scandium ruthenium boride (ScRu2B3) in Cmcm
functional: DFT-PBE
G: 147 GPa
Young's modulus (Y): 368 GPa

YAG (Y3Al5O12) in Ia-3d
functional: DFT-r2SCAN
theoretical density: 4.55 g/cm³
decomposition energy (negative if stable): -22 meV/atom
cohesive energy (E_coh): 6.80 eV atom⁻¹
experimental value: density = 4.55 g/cm³ (cubic, synthetic)

hafnium tantalum niobium carbide (HfTaNb2C4) in I-4m2
functional: PET-OMAD-S (machine-learned potential)
elastic tensor component C44: 113.3 GPa
Voigt-Reuss-Hill Poisson ratio ν_VRH: 0.265
v_L (polycrystal): 6.596 km/s
isotropic aggregate V_S: 3.732 km/s
Debye temperature from elastic constants: 551.3 K

WOBr3 in C2/m
functional: DFT-r2SCAN
mean atomic volume: 27.0 Å³ per atom

cesium uranium oxide (Cs4UO5) in I4
functional: DFT-PBEsol
theoretical density: 5.99 g/cm³

ScAu2 in I4/mmm
functional: DFT-r2SCAN
D(E) averaged from about 0.2 eV below to about 0.2 eV above E_F: 0.340 states/eV per atom
mean Fermi velocity ⟨v_F⟩: 6.039 10⁵ m/s
ħω_p (directional average): 4.591 eV
in-plane Drude plasma frequency: 4.784 eV
intraband plasma frequency ω_p (E ∥ c): 4.179 eV
⟨ρλ⟩ (orientational average): 16.47 10⁻¹⁶ Ω m²

potassium manganese oxide (KMn3O4) in I-4
functional: DFT-HSE06
calculated minimum direct band gap: 2.52 eV
theoretical density: 4.08 g/cm³

Sc6Co16Si7 in Fm-3m
functional: DFT-r2SCAN
largest site-resolved magnetic moment: 1.23 μ_B
magnetization: 0.00 T
spin polarization ratio at the Fermi energy (absolute value): 0.0 %
energy change from FM to the most stable non-FM ordering: -17 meV per magnetic atom

YB3O6 in P-6m2
functional: DFT-r2SCAN
net magnetization: 0.00 μ_B/atom

CrSbO4 in Cmmm
functional: r2SCAN+rVV10
mean atomic volume: 10.7 Å³ per atom

Lu2S in P-3m1
functional: DFT-r2SCAN
theoretical density: 8.99 g/cm³
cohesive energy (E_coh): 5.25 eV atom⁻¹
density of states at the Fermi level: 0.806 per eV per atom

InGaO3 in R3c
functional: DFT-r2SCAN
electron effective mass: 0.22 mₑ

strontium silicide (SrSi) in Cmcm
functional: DFT-PBE
D(E) averaged from about 0.2 eV below to about 0.2 eV above E_F: 0.375 states/eV per atom

barium nitride (Ba2N) in R-3m
functional: revPBE
D(E) averaged from about 0.2 eV below to about 0.2 eV above E_F: 0.514 states/eV per atom
mean Fermi velocity ⟨v_F⟩: 3.212 10⁵ m/s

CsTi2BrCl4 in Cmmm
functional: r2SCAN+U+rVV10
theoretical density: 3.36 g/cm³

Ac2Th2O6Te in Cmcm
functional: DFT-r2SCAN
theoretical density: 8.94 g/cm³
decomposition energy (negative if stable): 92 meV/atom
cohesive energy (E_coh): 7.17 eV atom⁻¹

lithium chromium fluoride (Li3CrF6) in P-4n2
functional: PBE0
PBE0 band gap: 6.77 eV

sodium molybdenum chloride (Na2MoCl4) in P4/mmm
functional: r2SCAN+rVV10
largest site-resolved magnetic moment: 0.72 μ_B
magnetization: 0.00 T

Zn2SbI in P-4m2
functional: DD-r2SCANH with spin-orbit coupling
calculated bandgap energy: 2.08 eV

rubidium strontium chloride (RbSrCl3) in R-3
functional: r2SCAN+rVV10
net magnetization: 0.00 μ_B/atom

lithium hydride (Li2H) in R-3m
functional: isotropic Eliashberg theory in PBEsol
isotropic Eliashberg T_c: 1.7 K

ruthenium zirconium antimonide (Ru2ZrSb) in I4/mmm
functional: DFT-r2SCAN
theoretical density: 10.24 g/cm³
cohesive energy (E_coh): 5.70 eV atom⁻¹
density of states at the Fermi level: 0.30 per eV per atom

Cd2Ir2O7 pyrochlore
functional: DFT-r2SCAN
E_form: -1.04 eV atom⁻¹

lithium magnesium manganese hydride (LiMgMnH6) in I-4m2
functional: DFT-r2SCAN
E_form: -0.15 eV atom⁻¹

sodium magnesium beryllium nitride (Na2MgBeN2) in Cmc21
functional: DFT-PBE
calculated bandgap energy: 0.10 eV

Ti2Co4TlIn intermetallic in R-3m, double counting: fixed, kelvin: 600
functional: PBEsol+DMFT at 600 K with a fixed double counting
magnetic-ion contribution to the states at the poorer edge of the DMFT gap (0 if there is no gap or a wide band sets it): 0.0 %

yttrium nickel iodide (Y2Ni2I) in P-3m1
functional: r2SCAN+rVV10
theoretical density: 5.68 g/cm³
decomposition energy (negative if stable): 44 meV/atom
cohesive energy (E_coh): 4.67 eV atom⁻¹
density of states at the Fermi level: 0.70 per eV per atom

4H-SnS2, freestanding sheet, 3L
functional: rSCAN
calculated bandgap energy: 1.79 eV
experimental value: bulk SnS2 (4-layer polytype, P63mc): band gap = 2.22 eV (optical absorption)

lithium gallium chloride (LiGaCl4) in I-4
functional: r2SCAN+rVV10
static dielectric constant: 4.1

nickel aluminum silicide (Ni2AlSi3) in C2221
functional: DFT-r2SCAN
spectral bandwidth of optical hyperbolicity: 0.00 eV
CIELAB chroma: 3
L* value: 74
color coordinate a*: -2
b* component in CIE L*a*b* color space: -2
minimum plasma energy over polarizations: 3.35 eV

cesium sodium lithium chloride (CsNaLi3Cl5) in Pm
functional: DFT-PBEsol
theoretical density: 2.48 g/cm³

TeI in P-3m1
functional: vdW-DF-cx
theoretical density: 5.58 g/cm³
experimental value: TeI (β, C2/m): density = 5.56 g/cm³ (single crystal, X-ray density, X-ray diffraction)